Simulation summary

r²SCAN+SOC predicts that holes in CsSb₂F₇ (C2/c, #15) has a Seebeck coefficient at 900 K (doping 1e+18 per cm³) of 732 μV/K, a Seebeck coefficient at 900 K (doping 1e+19 per cm³) of 534 μV/K, a Seebeck coefficient at 900 K (doping 1e+20 per cm³) of 335 μV/K and a Seebeck coefficient at 900 K (doping 1e+21 per cm³) of 139 μV/K. r²SCAN+rVV10 shifted to the HSE06 gap predicts that YSb₃Te₆ (P2₁/m, #11) has a calculated onset above band gap of 0.21 eV, an onset of direct absorption at 10 per μm of 1.24 eV, a direct absorption at 589 nm of 42 per μm and an efficiency of an ideal solar cell 0.5 μm thick by direct absorption of 19.4 %. Experiment gives Cu3(TeO3)2Br2 (C2/m) a volume of 17.61 Å³/atom (diffraction). r²SCAN+U+rVV10 gives Cu₃(TeO₃)₂Br₂ (C2/m, #12) a volume of 17 Å³/atom. HSE06 predicts that NiCrAsO₆ (P4₂nm, #102) has a sizes of the largest moments within atomic spheres (Cr) of 1.70 μB and a sizes of the largest moments within atomic spheres (Ni) of 1.01 μB. r²SCAN with HSE06 band edges predicts that interstitial tin (Snᵢ) in YSnF₇ (P2₁/c, #14) (growth conditions giving the lowest defect formation energy) (remark: further charges may be stable) has a formation energy with Fermi level at valence band top (charge +3) of -9.12 eV, a formation energy with Fermi level at valence band top (charge +2) of -7.85 eV, a formation energy with Fermi level at valence band top (charge +1) of -2.65 eV and a formation energy with Fermi level at valence band top (charge 0) of 2.06 eV. r2SCAN gives CaYMgAl (P4mm, #99) a states at the Fermi level of 0.66 per eV per atom. HSE06 gives ordered Sr₀.₇₅Ca₀.₂₅TiO₃ (Pm, #6) a calculated band gap of 3.6 eV. Experimentally, Ru9Zn7Sb8 (Fm-3m) has a volume of 17.58 Å³/atom (293 K, diffraction). r2SCAN gives Ru₉Zn₇Sb₈ (Fm3̄m, #225) a volume of 18 Å³/atom. r²SCAN shifted to the HSE06 gap gives Ba₃DyRu₂O₉ (P6₃/mmc, #194) (remark: 4f levels left out) a calculated onset above band gap of 0.10 eV, an onset of direct absorption at 10 per μm of 1.90 eV, a direct absorption at 589 nm of 3.6 per μm and an efficiency of an ideal solar cell 0.5 μm thick by direct absorption of 25.5 %. isotropic Eliashberg theory in r²SCAN predicts that ThNiAl (P6̄2m, #189) has a superconducting temperature by isotropic Eliashberg theory in r2SCAN of 0.0 K. r²SCAN+rVV10 gives Al2Se2S (I41md) an energy above hull of 64 meV/atom, a cohesive energy of 4.21 eV/atom and a density of 3.02 g/cm³. r²SCAN+SOC predicts that holes in LaAg₂BiS₄ (P2/m, #10) (remark: The undoped crystal's own electrons and holes change the coefficient by 10 μV/K or more up to 10¹⁹ per cm³ at 900 K, and the second set's often at heavier doping and lower temperature too. Those values hang on the gap, and on giving electrons and holes the same relaxation time. r2SCAN usually makes a gap too narrow. HSE06 gives these bands a gap of 1.05 eV) has a Seebeck coefficient at 300 K (doping 1e+18 per cm³) of 517 μV/K, a Seebeck coefficient at 300 K (doping 1e+19 per cm³) of 330 μV/K, a Seebeck coefficient at 300 K (doping 1e+20 per cm³) of 178 μV/K and a Seebeck coefficient at 300 K (doping 1e+21 per cm³) of 50 μV/K. HSE06 gives a boron vacancy defect (Vac_B) in LiB₁₃C₂ (Imma, #74) (on the 4e position, fractional coordinates 0, 0.25, 0.86) (remark: further charges may be stable) a transition level above valence band (+1/0) of 0.71 eV, a transition level below conduction band (+1/0) of 2.68 eV, a transition level above valence band (0/-1) of 0.89 eV and a transition level below conduction band (0/-1) of 2.50 eV. r2SCAN predicts that Mo₃Fe₂N (P4₁32, #213) has a nearest neighbours (Mo–N) of 2.10 Å and a nearest neighbours (Fe–Fe) of 2.48 Å. r2SCAN gives TlRhPaS₃ (Cmcm, #63) an absorption of a small sphere in water (400 to 700 nm) of 10 μm²/μm³ and an absorption of a small sphere in water (700 to 1350 nm) of 4.7 μm²/μm³. r²SCAN+U gives Sr3Ni2O5 (Immm) a static dielectric constant of 13. r2SCAN predicts that rhombohedral LaOF has an electronic permittivity of 3.41, an ionic permittivity of 10.6, a refractive index of 1.85, a birefringence of 0.075, a reflectance below the gap of 0.088 and an electronic polarisability of 5.09 Å³ per formula unit. r²SCAN+rVV10 gives Ba₂Mn₂Be₂As₂Te₃ (I4̄m2, #119) a volume of 25 Å³/atom. mTASK predicts that CdAl₄As₄S (R3m, #160) (under biaxial strain of +0.75% in the (0001) plane) has a calculated smallest direct gap of 3.311 eV. r2SCAN gives ordered Cd₀.₅Zn₀.₅S (Pna2₁, #33) a hole mass (along a) of 1.0 m_e, a hole mass (along b) of 1.1 m_e and a hole mass (along c) of 1.5 m_e. r²SCAN+rVV10 with HSE06 band edges gives an interstitial hydrogen atom (Hᵢ) in ottemannite Sn₂S₃ (remark: further charges may be stable) a transition level above valence band (+1/-1) of 0.99 eV and a transition level below conduction band (+1/-1) of 0.26 eV. r²SCAN+rVV10 predicts that In₂ZrBr₆ (P4/mnc, #128) has an energy above hull of 6 meV/atom, a cohesive energy of 3.48 eV/atom and a density of 4.70 g/cm³. HSE06 gives Ba5Nb4O15 (P-3m1) a formation energy of -3.0 eV/atom. r2SCAN predicts that AgSnSb (P3m1, #156) ((0001) plane strained biaxially by +1%, remaining dimensions unchanged) has a mean distance to the nearest neighbour of 2.950 Å, a shortest distance from Sn to its first shell of neighbours of 2.981 Å and a longest distance from Sn to its first shell of neighbours of 2.987 Å. r²SCAN with HSE06 band edges gives interstitial oxygen (Oᵢ) in Mg₂CdO₃ (P3̄m1, #164) (growth conditions giving the lowest defect formation energy) a formation energy with Fermi level in mid gap of 2.86 eV. r2SCAN predicts that alpha-Na₂PtO₃ has a mean Bader basin volume (Na) of 7.5 Å³, a mean Bader basin volume (Pt) of 13.2 Å³ and a mean Bader basin volume (O) of 13.0 Å³. Experiment gives AgGaTe2 (I-42d) a band gap of 1.32 eV (chalcopyrite, 298 K, direct). HSE06 predicts that chalcopyrite AgGaTe₂ has a calculated least direct gap of 1.25 eV. r2SCAN predicts that TaNbAsN (Pmm2) has a lowest optical phonon at the zone centre (negative if imaginary) of 60.80 cm⁻¹. PET-OMat-S (machine-learned potential) gives Ta₆NbWC₄N₄ (Fmm2, #42) (under uniaxial strain of -1% in the [010] direction) a volume of 11 Å³/atom. r2SCAN gives K₃PaTa₂O₉ (P3̄m1, #164) a hole mass (in the ab plane) of 2.1 m_e and a hole mass (along c) of 2.1 m_e. LDA predicts that CsNa2AsSe4 (I-42m) has a mean electron effective mass of 0.62 m_e. PBEsol gives Sc₂MnCdC (P4/mmm, #123) (remark: not the ground state; doubtful) a bulk modulus of 132 GPa.